Calculated properties

TiTl₂O₃ in P-1 was studied in r2SCAN+rVV10, where its density equals 7.68 g/cm³, its energy above competing phases equals 31 meV/atom and its cohesive energy equals 5.09 eV/atom.
MnNbSi in P-62m was studied in r2SCAN, where its volume equals 14.4 Å³/atom. Experiment gives it a volume of 14.07 Å³/atom (diffraction).
rhombohedral AlF₃ (at 10 GPa) was studied in HSE06, where its calculated band gap equals 11.06 eV. Measurements on AlF3 (R-3c) at ambient pressure find a band gap of 11.0 eV (approximate value).
Lu₂CI in P6₃/mmc was studied in r2SCAN, where its volume equals 20.8 Å³/atom.
CuGaSe2, doped with 10^19 cm⁻³ Mg, grown at 850 °C with anion share 1 and copper share 1 was studied in VASP (PBEsol with hybrid band edges), where its log10 of the holes per cm³ equals 18.37 and its log10 of the compensating charge per cm³ equals 20.37.
KMgSn in P4/nmm was studied in PBE, where its density equals 2.97 g/cm³, its energy above competing phases equals 24 meV/atom, its cohesive energy equals 2.05 eV/atom and its states at Fermi level equals 0.70 per eV per atom.
Within r2SCAN, Zn₂AuNa in Fm-3m is found to have a formation energy of -0.15 eV/atom.
B3 ZnO (+4.5% biaxial strain in the (111) plane) was studied in HSE06@PBE, where its calculated band gap equals 2.17 eV. Experimentally, unstrained ZnO (zinc blende, F-43m) has a band gap of 3.27 eV.
Within SevenNet-l3i5 (machine-learned potential), TiZrNb₂N₄ in P4mm is found to have a lowest optical phonon at the zone centre (negative if imaginary) of 104.9 cm⁻¹.
Within HSE06@PBE, a two-dimensional structure of Ge₂SeTe in P2₁/m (2 layers) (remark: doubtful: the cells may differ in a second way, such as a distortion that only some of them made, so their differences needn't come from the stated change) is found to have a calculated smallest direct gap of 0.694 eV.
Within r2SCAN, Re₄B₅ in P6₃/mmc is found to have a formation energy of -0.37 eV/atom.
PdSc₂ in I4/mcm was studied in PBE, where its density equals 5.19 g/cm³, its energy above competing phases equals 91 meV/atom, its cohesive energy equals 4.55 eV/atom and its states at Fermi level equals 1.93 per eV per atom.
VGaCGe in P3m1 (at 1.5 GPa) was studied in PBEsol, where its volume equals 15.3 Å³/atom.
SnLaNaSe₄ in Ama2 was studied in PBEsol, on the structure from r2SCAN+rVV10, where its electronic permittivity in PBEsol equals 7.89.
1T-NiTe₂ was studied in r2SCAN+rVV10, where its exfoliation energy equals 35.8 meV/Å².
2H-SiC was studied in r2SCAN+rVV10 with independent particles and HSE06's gap, where its electronic permittivity by independent particles equals 6.24, its Abbe number equals 32.3, its spread of the onset of absorption between polarisations equals 0.19 eV, its limiting solar efficiency of a film 500 nm thick equals 0.0 % and its absorption coefficient at 589 nm equals 0.00 per μm. Experiment gives it an electronic permittivity of 6.84 (2H, along c).